formula & space group & system & functional & remark & result & lab value \\
\hline
LiSrAlF6 & P-31c & at 300 K & DFT (r2SCAN) & - & lattice thermal conductivity (κ$_l$) along [100] 2.3 W m-1 K-1; b-axis lattice thermal conductivity 2.3 W m-1 K-1; κ$_L$ along c 2.5 W m-1 K-1 & thermal conductivity 3.3 W/(m K) (trigonal, 300 K), thermal conductivity 3.1 W/(m K) (single crystal, along c) \\
antiperovskite K$_3$AuO & - & temperature: 900, bands: hse06, carriers: holes, doping: 19 & r2SCAN's bands fitted to HSE06's (with spin-orbit coupling) & - & input bandgap (HSE06+SOC) 1.41 eV & - \\
Li$_2$GaAlSe$_4$ & I$\bar{4}$ & for T = 600 K & DFT (r2SCAN) & - & 3rd-order/2nd-order force ratio in percent for thermal displacements with classical statistics 28; Γ$_{4ph}$ as a percentage of Γ$_{total}$ for heat-carrying phonons 22; percentage of lattice thermal conductivity from wave-like tunnelling 3 & - \\
Ti$_3$Se$_4$ & P6$_3$/m & - & DFT (PBEsol) & - & cell parameter a 9.798 Å; unit cell dimension c 3.499 Å; ρ$_{calc}$ 5.247 g/cm³; ⟨d$_{NN}$⟩ 2.532 Å & - \\
PdNiAuIn$_2$ & P3m1 & - & MACE-MPA-0 (machine-learned potential) & - & elastic constant C$_{44}$ 21.51 GPa; Hill-averaged Poisson ratio 0.364; longitudinal wave velocity of the polycrystalline aggregate 3.479 km s⁻¹; polycrystalline transverse sound velocity 1.607 km s⁻¹; Debye temperature Θ$_D$ from the average sound velocity 202.5 K & - \\
Au3ZnAl2 & P4/mmm & - & hybrid DFT (HSE06) & - & near-Fermi-level density of states (DOS, window half-width ≈ 0.2 eV) 0.230 states/eV per atom & - \\
CaZr(BO$_3$)$_2$ & R$\bar{3}$ & - & DFT (r2SCAN) & - & convex hull distance ΔE$_{hull}$ 9 meV atom⁻¹; cohesive energy 6.89 eV/atom; ρ$_{calc}$ 3.64 g/cm³ & - \\
CsErZnTe$_3$ & Cmcm & - & DFT (r2SCAN) & - & volume 36.4 A^3/atom & volume 35.01 Å³/atom (153 K, diffraction) \\
SrVHO$_2$ & P4/mmm & - & DFT (r2SCAN) & - & convex hull distance ΔE$_{hull}$ 0.0 meV atom⁻¹; cohesive energy 5.18 eV/atom; ρ$_{calc}$ 5.04 g/cm³ & - \\
Y7Co6Sn23 & P-3m1 & - & DFT (r2SCAN) & - & bulk elastic modulus 83 GPa & - \\
C$_{20}$H$_{14}$CdN$_{16}$S$_2$ & P$\bar{1}$ & - & r2SCAN+rVV10 & - & elastic stiffness constant C$_{11}$ 23.1 GPa; elastic stiffness constant C$_{12}$ 12.6 GPa; elastic stiffness constant C$_{13}$ 15.3 GPa; elastic stiffness constant C$_{22}$ 33.8 GPa; elastic stiffness constant C$_{23}$ 14.2 GPa; elastic stiffness constant C$_{33}$ 42.6 GPa & - \\
wurtzite ZnO & - & H$_{i}$–F$_{O}$ pair & DFT (r2SCAN) & F_O–H_i(+2) is lower with its parts further apart & (2+/0) transition level above the valence band 1.39 eV & - \\
Ba$_2$CeUO$_6$ & I4/m & - & r2SCAN+U shifted to the HSE06 gap & - & long-wavelength refractive index 1.96; electronic contribution to the dielectric constant 3.85; refractive index at 589 nm 2.00; long-wavelength birefringence 0.032; birefringence Δn at 589 nm 0.034; Abbe no. 36 & - \\
Ba$_8$ZnGe$_2$ & C2/m & - & DFT (r2SCAN) & - & bulk elastic modulus 15 GPa & - \\
IrCu$_4$Ag$_4$ & I4/mmm & - & hybrid DFT (HSE06) & - & calculated electronic band gap 0.00 eV & - \\
SrZnNBr & R$\bar{3}$m & - & r2SCAN+D3(BJ) & - & mean clamped-ion dielectric constant 5.870; polarization-averaged long-wavelength refractive index 2.423 & - \\
Sr2PtAgAl4 & Amm2 & - & DFT (r2SCAN) & - & DOS at the Fermi level (SOC included) 0.43 per eV per atom & - \\
FeGe$_4$P$_4$ & P1 & - & DFT (r2SCAN) & - & elastic stiffness constant C$_{11}$ 195 GPa; elastic stiffness constant C$_{12}$ 50.6 GPa; elastic stiffness constant C$_{13}$ 66.3 GPa; elastic stiffness constant C$_{22}$ 217 GPa; elastic stiffness constant C$_{23}$ 38.8 GPa; elastic stiffness constant C$_{33}$ 206 GPa & - \\
calcium ferrite-type SrIn$_2$O$_4$ & - & - & DFT (PBEsol) & - & calculated electronic band gap 1.96 eV & optical gap 3.8 eV (from a Tauc plot, at an unstated temperature, by diffuse reflectance, on a powder) \\
AuSnTe$_4$ & P2/m & - & r2SCAN+rVV10 & - & CIELAB lightness L* 69; a* 3; CIELAB b* 3; CIELAB chroma C* 4 & - \\
CdGeN$_2$ & I$\bar{4}$2d & - & hybrid DFT (HSE06) & - & calculated electronic band gap 2.02 eV & - \\
PdSiSeS2 & C2/m & - & r2SCAN+rVV10 & - & one-dimensional rms displacement of Pd atoms at 0 K 0.039 Å; one-dimensional rms displacement of Si atoms at 0 K 0.050 Å; one-dimensional rms displacement of Se atoms at 0 K 0.043 Å; one-dimensional rms displacement of S atoms at 0 K 0.053 Å & - \\
BaAgAuSe2 & Cmme & holes & HSE06 with spin–orbit coupling & - & Seebeck coefficient (1e+18 cm⁻³ doping, 300 K) 381 μV/K; Seebeck coefficient (1e+19 cm⁻³ doping, 300 K) 192 μV/K; Seebeck coefficient (1e+20 cm⁻³ doping, 300 K) 58 μV/K & - \\
Cs$_2$YbFe(CN)$_6$ & Fm$\bar{3}$m & - & DFT (r2SCAN) & - & 3d orbital population per Fe atom (occupied states) 6.8; Fe 3d-band center vs. VBM (occupied states) -4.73 eV; 2p orbital population per C atom (occupied states) 2.4; C 2p-band center vs. VBM (occupied states) -7.03 eV; 2p orbital population per N atom (occupied states) 3.7; N 2p-band center vs. VBM (occupied states) -6.78 eV & - \\
IrCu$_2$Zn & Cmcm & (110) surface plane & the study of adsorption in BEEF-vdW (on RPBE's structures) & - & Bayesian error estimate σ for the adsorption energy of oxygen (BEEF-vdW) 0.17 eV; BEEF-vdW ensemble standard deviation of the CO adsorption energy 0.25 eV; Bayesian error estimate (BEEF-vdW) for the difference in oxygen and CO adsorption energies 0.33 eV & - \\
TaNi4Pt & F-43m & - & DFT (r2SCAN) & - & CIELAB lightness L* 80; a* 4; CIELAB b* 1; CIELAB chroma C* 4 & - \\
Na$_3$Pb$_2$NbS$_6$ & C2/m & - & r2SCAN shifted to the HSE06 gap & - & calculated energy difference ΔE (absorption onset minus band gap) 0.10 eV; direct optical absorption onset E$_{onset}$ at 10 μm⁻¹ 1.36 eV; theoretical maximum power conversion efficiency of a 0.5 μm thick solar cell from direct absorption 30.0 % & - \\
Y$_8$CAs$_3$Se$_4$ & R$\bar{3}$m & - & DFT (r2SCAN) & - & average atomic basin volume of yttrium from Bader analysis 15.6 Å3; average atomic basin volume of carbon from Bader analysis 23.8 Å3; average atomic basin volume of arsenic from Bader analysis 32.2 Å3; average atomic basin volume of selenium from Bader analysis 32.3 Å3 & - \\
Sr2Rh5Zn5 & Pmmm & - & DFT (r2SCAN) & - & ħω_p 3.77 eV; root mean square (RMS) electron velocity on the Fermi surface 4.79 ×10⁵ m/s; interconnect figure of merit ρλ 18.2 ×10⁻¹⁶ Ω m²; minimum plasma frequency 2.90 eV; largest principal plasma frequency 4.95 eV; resistivity scaling figure of merit ρλ for the best axis 11.6 ×10⁻¹⁶ Ω m² & - \\
NiB2SiO6 & R-3 & Fe substituting for Ni, 1 in 7 & DFT (PBEsol) & - & substitution energy -0.26 eV & - \\
B$_2$NAs & Pmn2$_1$ & - & DFT (PBEsol) & - & enthalpy of formation -0.02 eV/atom & - \\
MgMn2Te4 & Fd-3m & - & r2SCAN+rVV10 & - & magnetization 0.47 T; degree of spin polarisation at the Fermi energy 100 % & - \\